Simulation summary

DFT (LDA) gives AuIn2 [Fm-3m] (+1.6% biaxial strain in the (001) plane) a calculated band-gap energy of 0.00 eV. When unstrained AuIn2 (Fm-3m) is measured, the band gap is 0 eV (a metal, no gap). optB88-vdW gives Li$_2$SnWO$_6$ [R3, rhombohedral] a calculated band-gap energy of 2.58 eV. DD-RSH-CAM with spin-orbit coupling gives LiBe2AlSe4 [Pc] a calculated band-gap energy of 4.30 eV. r²SCAN0 predicts that alpha-Al$_2$O$_3$ [R$\bar{3}$c, rhombohedral] has a calculated band-gap energy of 9.74 eV. As measured, it has a band gap of 9.57 eV (at an unstated temperature, by vacuum ultraviolet spectroscopy).